mBJ gives fergusonite O4VY a theoretical largest gap near E_F of 3.584 eV and a theoretical HOMO-LUMO energy gap ΔE_HL of 3.584 eV. Measurements on O4VY (I41/amd) find a band gap of 3.8 eV.
r2SCAN+rVV10 gives Y2TaNbO8 (P1) a theoretical largest gap near E_F of 3.939 eV and a theoretical HOMO-LUMO energy gap ΔE_HL of 3.939 eV.
evGW0@r2SCAN gives Mo_{Zn} in TeZn (P6422) (1 in 12) a theoretical largest gap near E_F of 0.546 eV and a theoretical HOMO-LUMO energy gap ΔE_HL of 0.546 eV. Experimentally, undoped TeZn (F-43m) has a band gap of 2.39 eV (2 K).
r2SCAN+rVV10 predicts that Cd substituting for Nb in fergusonite YNbO4 (C2/c) (1 in 4) has a theoretical largest gap near E_F of 2.701 eV and a theoretical HOMO-LUMO energy gap ΔE_HL of 0.362 eV. As measured, undoped YNbO4 (monoclinic fergusonite, C2/c) has a band gap of 4.55 eV (powder, UV-vis diffuse reflectance).
DD-RSH-CAM gives Al2AsGa2P3 (C2) a theoretical largest gap near E_F of 2.124 eV and a theoretical HOMO-LUMO energy gap ΔE_HL of 2.124 eV.
HSE06+D3(BJ) gives neutral Ga_{In} (site 3 of 3) in Ga5In3S2Se6 (P3m1) (48-atom cell) a theoretical largest gap near E_F of 1.348 eV and a theoretical HOMO-LUMO energy gap ΔE_HL of 1.348 eV.
HSE06 gives a neutral Pb vacancy in PbSnSe2 (P-1) (32-atom cell) a theoretical largest gap near E_F of 0.375 eV and a theoretical HOMO-LUMO energy gap ΔE_HL of 0.000 eV.
SCAN predicts that scheelite GeHfO4 has a theoretical largest gap near E_F of 4.918 eV and a theoretical HOMO-LUMO energy gap ΔE_HL of 4.918 eV.
PBEsol predicts that Ga_{Ni} in La2NiO6Pt (C2/m) (1 in 4) (remark: not the ground state) has a theoretical largest gap near E_F of 0.316 eV and a theoretical HOMO-LUMO energy gap ΔE_HL of 0.000 eV.
GW (G0W0 from r2SCAN) predicts that Cu_{Cd} in CdGe2O5 (P-1) (1 in 4) has a theoretical largest gap near E_F of 3.848 eV and a theoretical HOMO-LUMO energy gap ΔE_HL of 3.848 eV.
optB86b-vdW gives BeLiSb (Cmc21) a theoretical largest gap near E_F of 0.927 eV and a theoretical HOMO-LUMO energy gap ΔE_HL of 0.927 eV.
HSE06 predicts that Ag_{Mg} in B4Mg (Pnma) (1 in 8) has a theoretical largest gap near E_F of 0.430 eV and a theoretical HOMO-LUMO energy gap ΔE_HL of 0.000 eV.
MS1 predicts that Li_{Ru} in FeSi-type RuSi (1 in 16) has a theoretical largest gap near E_F of 0.240 eV and a theoretical HOMO-LUMO energy gap ΔE_HL of 0.000 eV. Experimentally, undoped RuSi (P213) has a band gap of 0.26 eV (electrical transport).
rVV10 gives neutral V_{Ge} (site 4 of 8) in Ge8SSe3Te4 (Pm) (32-atom cell) a theoretical largest gap near E_F of 0.721 eV and a theoretical HOMO-LUMO energy gap ΔE_HL of 0.000 eV.
AM05 predicts that Ga2S2Te (I41md) has a theoretical largest gap near E_F of 2.127 eV and a theoretical HOMO-LUMO energy gap ΔE_HL of 2.127 eV.
HSE06 gives As_{O} in lithium niobite (LiNbO2) (1 in 16) a theoretical largest gap near E_F of 1.563 eV and a theoretical HOMO-LUMO energy gap ΔE_HL of 0.000 eV.
revM06 gives neutral V_{Te} in AlCuSeTe (I212121) (32-atom cell) a theoretical largest gap near E_F of 3.330 eV and a theoretical HOMO-LUMO energy gap ΔE_HL of 3.330 eV.
HSEsol gives neutral Sc_{In} in Cd3InO6Sc (R3m) (44-atom cell) a theoretical largest gap near E_F of 1.838 eV and a theoretical HOMO-LUMO energy gap ΔE_HL of 1.838 eV.
HSE06 predicts that Ta_{Zr} in a sheet of HfSe6SnZr (1 in 4) (remark: doubtful) has a theoretical largest gap near E_F of 0.663 eV.
TASK predicts that F_{S} (site 1 of 3) in Hf3S8Sr2 (C2/m) (1 in 16) has a theoretical largest gap near E_F of 2.678 eV and a theoretical HOMO-LUMO energy gap ΔE_HL of 0.000 eV.
r²SCAN predicts that Bi substituting for Sb in Ga4GeSb2Te (I-42m) (1 in 10) has a theoretical largest gap near E_F of 0.389 eV and a theoretical HOMO-LUMO energy gap ΔE_HL of 0.389 eV.
MS0 predicts that a neutral Na vacancy (site 3 of 4) in Na5InS4 (P21/m) (40-atom cell) (remark: doubtful: the moment doesn't fit the electron count, so bands are partly filled on this k-mesh) has a theoretical largest gap near E_F of 2.775 eV and a theoretical HOMO-LUMO energy gap ΔE_HL of 0.000 eV.
B1WC gives neutral Zn_{Sn} in CdO4SnZn2 (Pm) (32-atom cell) (remark: doubtful: a label or description may not fit the structure that was computed) a theoretical largest gap near E_F of 2.389 eV and a theoretical HOMO-LUMO energy gap ΔE_HL of 2.389 eV.
HSE06 gives Te substituting for Bi (site 2 of 2) in SrBiO3 (C2/c) (1 in 8) a theoretical largest gap near E_F of 1.252 eV and a theoretical HOMO-LUMO energy gap ΔE_HL of 0.000 eV.